Laboratory data

HgSe (zincblende, F-43m, Z = 4, 298 K) | measured | unit-cell volume 225.2 Å³
PNF2 (P21/c, Z = 8, diffraction) | measured | unit-cell volume 498.4 Å³
Lu2Ni21B6 (Fm-3m, 116 atoms per cell, 298 K) | measured | unit-cell volume 1202 Å³
Ba2LuCu3O6 (P4/mmm, 12 atoms per cell, diffraction) | measured | unit-cell volume 174.6 Å³
SmRhO3 (Pnma, Z = 4, 294 K, diffraction) | measured | unit-cell volume 236.2 Å³
KHoS2 (NaFeO2 type, R-3m, hexagonal axes, Z = 3) | measured | unit-cell volume 303.5 Å³
NaEuSe2 (α-NaFeO2 type, R-3m, 12 atoms per cell, hexagonal axes) | measured | unit-cell volume 320.7 Å³
TaBe2 (MgCu2 type, Fd-3m, 24 atoms per cell) | measured | unit-cell volume 275.9 Å³
AgNd3SiS7 (hexagonal, P63, Z = 2) | measured | unit-cell volume 512 Å³
Ge (ST12 tetragonal (Ge-III), P43212, 12 atoms per cell, powder XRD) | measured | unit-cell volume 245.7 Å³
K5YNi2N12O24 (Pn-3, 88 atoms per cell, diffraction) | measured | unit-cell volume 1112 Å³
Cs2LiSmBr6 (elpasolite (cubic K2NaAlF6 type), Fm-3m, Z = 4, powder X-ray diffraction) | measured | unit-cell volume 1380 Å³
C10H9N3OS (P-1, 48 atoms per cell, 293 K, diffraction) | measured | unit-cell volume 515.4 Å³
ZrSiO4 (zircon, I41/amd, Z = 4, natural lunar, colorless) | measured | unit-cell volume 261.4 Å³
NaAlSe2 (I4/mcm, 16 atoms per cell, diffraction cell quoted from ICSD 44704) | measured | unit-cell volume 370.9 Å³
CaMg2Sb2 (P-3m1, Z = 1, diffraction) | measured | unit-cell volume 142.6 Å³
V2FeAgO7 (P-1, 22 atoms per cell, 293 K, diffraction) | measured | unit-cell volume 284.4 Å³
C10H8Cl2CuN2 (C2/c, Z = 4, 293 K, diffraction) | measured | unit-cell volume 1021 Å³
GdAg (Pm-3m, Z = 1, diffraction) | measured | unit-cell volume 49.03 Å³
PbF2 (Pnma, 12 atoms per cell, diffraction) | measured | unit-cell volume 190.9 Å³
C8H8Cl2O4S (P-1, 46 atoms per cell, 296 K, diffraction) | measured | unit-cell volume 549.4 Å³
ZnAl2O4 (Fd-3m, 56 atoms per cell, 295 K, synchrotron powder X-ray diffraction) | measured | unit-cell volume 529.3 Å³
Fe17Gd2 (Th2Zn17 type, R-3m, hexagonal axes, 57 atoms per cell, powder, XRD Rietveld) | measured | unit-cell volume 779.8 Å³
Na2SrAl4Si4O16 (Iba2, Z = 4, diffraction) | measured | unit-cell volume 1387 Å³